First-principles data

With r2SCAN+rVV10, we obtain for C6H2N6O2 [P21/c] a B0 of 25 GPa.

With DFT (r2SCAN), we obtain for CeV4O12 [I41/acd] a computed band-gap energy of 1.88 eV.

With r2SCAN+DMFT at 600 K with a fixed double counting, we obtain for MgScTi3V3N8 [Cm] (double counting: fixed, bands: r2scan, kelvin: 600) a magnetic-ion character at the poorer band edge in DMFT, set to 0 if gapless or if a wide band determines the gap of 0.00 %.

Calculations on CaCu2O2 [I41/amd] with MACE-MPA-0 (machine-learned potential) yield a cell volume per atom of 13.6 Å^3/atom.

Calculations on Ti2Pd2InSb [I-42d] (at a temperature of 600 K) with DFT (r2SCAN) yield an a-axis phonon thermal conductivity κph of 5.7 W/m-K, a lattice contribution to the b-axis thermal conductivity of 5.7 W/m-K and a c-axis phonon thermal conductivity kph of 5.5 W/m-K.

In experiments on ZnS (P63mc), the volume is 19.81 Å³/atom (diffraction). With OFR2, we obtain for wurtzite ZnS [P63mc] a cell volume per atom of 19.3 Å^3/atom.

Calculations on CsLiMnCl4 [P21/m] with hybrid DFT (HSE06) yield a computed band-gap energy of 5.48 eV.

Calculations on electrons in TlTbS2 [R-3m] with hybrid DFT (HSE06) yield a largest ratio of power factor to scattering time at 300 K of 20 ×10¹⁰ W/(m K² s), a largest ratio of power factor to scattering time at 600 K of 65 ×10¹⁰ W/(m K² s) and a largest ratio of power factor to scattering time at 900 K of 110 ×10¹⁰ W/(m K² s).

With DFT (r2SCAN), we obtain for Pd12Zn3As [P4/mmm] a 4d orbital population per Pd atom (occupied states) of 9.4, a band center ε_4d − EF of occupied Pd states of -2.67 eV, a 3d orbital population per Zn atom (occupied states) of 10, a band center ε_3d − EF of occupied Zn states of -6.98 eV, a 4s orbital population per As atom (occupied states) of 1.8 and a band center ε_4s − EF of occupied As states of -11.15 eV.

With DFT (r2SCAN), we obtain for NaBa3Os2O9 [P63/mmc] a B0 of 92 GPa.

With DFT (r2SCAN), we obtain for LaCoRhAs2 [P4/nmm] a ħω_p of 3.97 eV, an rms band velocity at the Fermi level of 4.71 ×10⁵ m/s, a product of resistivity and mean free path of 15.9 ×10⁻¹⁶ Ω m², a ħω_p,min of 2.58 eV, a max. plasma freq. of 4.51 eV and a ρ0λ along the best axis of 12.8 ×10⁻¹⁶ Ω m².

Calculations on Y3In3HfSe8 [R-3m] with HSE06 + SOC yield a thermoelectric power of the undoped crystal at 300 K of 417 μV/K, a thermoelectric power of the undoped crystal at 600 K of 231 μV/K and a thermoelectric power of the undoped crystal at 900 K of 172 μV/K.

With r2SCAN+U, we obtain for CoFeCrO4 [P4122] a mean Bader basin volume V_Bader of Co of 11.1 Å3, a mean Bader basin volume V_Bader of Fe of 7.5 Å3, a mean Bader basin volume V_Bader of Cr of 7.6 Å3 and a mean Bader basin volume V_Bader of O of 12.0 Å3.

With DFT (r2SCAN), we obtain for V2NiRh [P4/mmm] a modulus of elasticity in shear of 93.0 GPa, an E of 247 GPa, a Poisson's ratio ν of 0.33, a mass per unit volume of 8.75 g/cm^3, a bulk modulus (K) of 239 GPa and a universal anisotropy factor AU of 2.1.

Calculations on C5H7NO3 [Fdd2] with r2SCAN+rVV10 yield a mh* (∥ c) of 6.9 m_0 and a b-axis hole mass mh,b of 16 m_0.

With r2SCAN with HSE06 band edges, we obtain for Sn_Zn in inverse spinel Zn2SnO4 [P4122] (4a (0, 0.22, 0), allowed μi giving the lowest defect ΔHf) (remark: further charges may be stable) a formation energy (charge +2, Fermi level at VBM) of -4.97 eV and a formation energy (charge +1, Fermi level at VBM) of -1.82 eV.

Calculations on a sheet of TaSn2S2Se4 [C2/m] (2 layers) with SG4 yield a vacuum work function of 5.23 eV.

Calculations on IrCuSn4 [I41/amd] with DFT (r2SCAN) yield a mean Bader basin volume V_Bader of Ir of 24.2 Å3, a mean Bader basin volume V_Bader of Cu of 16.0 Å3 and a mean Bader basin volume V_Bader of Sn of 22.5 Å3.

With hybrid DFT (HSE06), we obtain for Cs3AcNp2Te6 [C2/m] a computed band-gap energy of 1.59 eV.

Calculations on t-ZrO2(001)/cubic ZrN(100) with r2SCAN+rVV10 (remark: this method missed its lab check) yield a bulk static dielectric constant of the film material along the film normal of 18.1 and a bulk-crystal electronic permittivity of the film material in the film's out-of-plane direction of 4.73.

Calculations on NiPtAu2Ag4 [Pc] (2 + 2 superlattice) with v2-sregTM yield a mean density of states in a window of roughly ±0.4 eV centred on EF of 0.546 states/eV per atom, a spin polarization near the Fermi level of -26.13 % and a largest local magnetic moment (spin contribution) of 0.493 μ_B.

Calculations on Sc2CoPt [P4/mmm] with DFT (r2SCAN) yield a N(EF) including spin-orbit coupling of 0.36 per eV per atom and a SOC-corrected cohesive energy of 5.30 eV per atom.

Calculations on LaPtAu [Pmma] with DFT (r2SCAN) yield a ħω_p of 3.29 eV, an rms band velocity at the Fermi level of 4.95 ×10⁵ m/s, a product of resistivity and mean free path of 23.6 ×10⁻¹⁶ Ω m², a ħω_p,min of 3.22 eV, a max. plasma freq. of 3.40 eV and a ρ0λ along the best axis of 22.2 ×10⁻¹⁶ Ω m².

With DFT (r2SCAN), we obtain for Ba2La2CoTe2O12 [R-3] a ΔHf of -2.42 eV per atom.